Computed values

* galena (PbS) (Fm-3m): r2SCAN+rVV10 cell volume per atom 26 Å³ per atom; vs observed: volume = 26.06 Å³/atom (250 K, diffraction)
* GaHfSe (P4/nmm): r2SCAN meta-GGA mean net atomic charge of Ga from Bader analysis -0.56 e, mean net atomic charge of Hf from Bader analysis 1.71 e, mean net atomic charge of Se from Bader analysis -1.15 e
* Co2TaSi3 (P-4m2): PET-OMat-S (machine-learned potential) polycrystalline shear modulus in the Voigt-Reuss-Hill approximation 49.24 GPa, modulus of elasticity (Hill average) 135.3 GPa, C11 278.0 GPa, C12 120.2 GPa, C13 134.5 GPa, C33 273.9 GPa
* fcc Ba: r2SCAN meta-GGA (remark: elastically unstable) stiffness coefficient c11 6.4 GPa, stiffness coefficient c12 8.2 GPa, stiffness coefficient c44 8.5 GPa
* YPd2Ge2 (I4/mmm): r2SCAN meta-GGA number of electrons in occupied 4p states per Ge atom 3.0, occupied Ge 4p band center relative to the Fermi level -3.56 eV
* VNi4Pt4 (I4/mmm): r2SCAN meta-GGA spectral reflectance R(λ) at 450 nm 71 %, spectral reflectance R(λ) at 550 nm 72 %, spectral reflectance R(λ) at 633 nm 70 %, spectral reflectance R(λ) at 650 nm 70 %
* Hf3CuSi3 (C2/m): r2SCAN meta-GGA number of electrons in occupied 5d states per Hf atom 3.3, occupied Hf 5d band center relative to the Fermi level -2.59 eV, number of electrons in occupied 3d states per Cu atom 9.6, occupied Cu 3d band center relative to the Fermi level -4.30 eV, number of electrons in occupied 3p states per Si atom 3.0, occupied Si 3p band center relative to the Fermi level -3.98 eV
* Ni2Cu (Immm): r2SCAN meta-GGA magnetisation μ0M 0.45 T, DOS spin polarization at EF -74 %
* Ag2BiScS4 (P2/m): r2SCAN meta-GGA stiffness coefficient c46 -10.3 GPa
* LiZnGe (P-6m2): r2SCAN meta-GGA shear modulus G 38.7 GPa, modulus of elasticity 95.4 GPa, Poisson's ratio 0.23, theoretical density 4.99 g/cm^3, bulk modulus 57.7 GPa, universal anisotropy factor AU 0.44
* Ni7GaB2 (I4/mmm): r2SCAN meta-GGA cell volume per atom 10 Å³ per atom
* NiSi2P3 (Imm2), (100) face, spin-unpolarized: r2SCAN meta-GGA E_surf 1.0 J/m^2
* In(101)/PbWO4(101) (scheelite structure): r2SCAN+rVV10 with HSE06 band edges φBn 1.45 eV
* Be2B2O5 (C2): DD-r2SCANH calculated Eg 11.1 eV
* WMoNiAl (F-43m): DFT (PBEsol) bulk modulus B 226 GPa
* MgAg2Bi (P4/mmm): r2SCAN meta-GGA ratio of absorption cross-section to particle volume for a small sphere suspended in water at wavelengths of 400 to 700 nm 9.8 μm²/μm³, ratio of absorption cross-section to particle volume for a small sphere suspended in water at wavelengths of 700 to 1350 nm 3.5 μm²/μm³
* K3VO(CO3)(O2)2 (Cm), temp. 300 K: r2SCAN meta-GGA thermal-conductivity-weighted median phonon group velocity 2.3 km/s
* RbKS (Pnma): HSE06 hybrid DFT calculated smallest direct gap 3.30 eV
* MgPtAu2 (P4/mmm): r2SCAN meta-GGA worst-axis ρ0λ 29.6 ×10⁻¹⁶ Ω m²
* Ag2Zn3Al2 (C2/m): r2SCAN meta-GGA Drude plasma energy ħΩ_p 7.05 eV, root-mean-square Fermi velocity 10.1 ×10⁵ m/s, ρλ 10.7 ×10⁻¹⁶ Ω m², minimum unscreened plasma frequency 5.84 eV, maximum Drude plasma frequency 8.23 eV, ρ0λ along the best axis 8.16 ×10⁻¹⁶ Ω m²
* AgCd2GaSe4 (I-42m): r2SCAN+rVV10 and r2SCAN position of the strongest Raman peak 158 cm^-1, area percentage of the strongest Raman peak 41, Raman efficiency dS/dΩ of the most intense line 2000 ×10⁻⁹ per cm per sr, Raman scattering efficiency dS/dΩ summed over all modes 4900 ×10⁻⁹ per cm per sr, average electronic dielectric constant 7.06
* LuScNi4 (F-43m): r2SCAN meta-GGA number of electrons in occupied 5d states per Lu atom 2.5, occupied Lu 5d band center relative to the Fermi level -2.79 eV, number of electrons in occupied 4f states per Lu atom 14, occupied Lu 4f band center relative to the Fermi level -4.57 eV, number of electrons in occupied 3d states per Sc atom 1.9, occupied Sc 3d band center relative to the Fermi level -2.36 eV
* Sr2MgAl3Ge4 (P-4m2): r2SCAN meta-GGA L* value 74, a* (CIELAB colour) -1, CIELAB b* -9, CIE 1976 a,b chroma 9
* La3Te2S (P-3m1): r2SCAN+rVV10 La 5d projected DOS at the Fermi level (states/eV per La atom) 0.93, La 4f projected DOS at the Fermi level (states/eV per La atom) 0.22, Te 5s projected DOS at the Fermi level (states/eV per Te atom) 0.003, Te 5p projected DOS at the Fermi level (states/eV per Te atom) 0.085, S 3p projected DOS at the Fermi level (states/eV per S atom) 0.052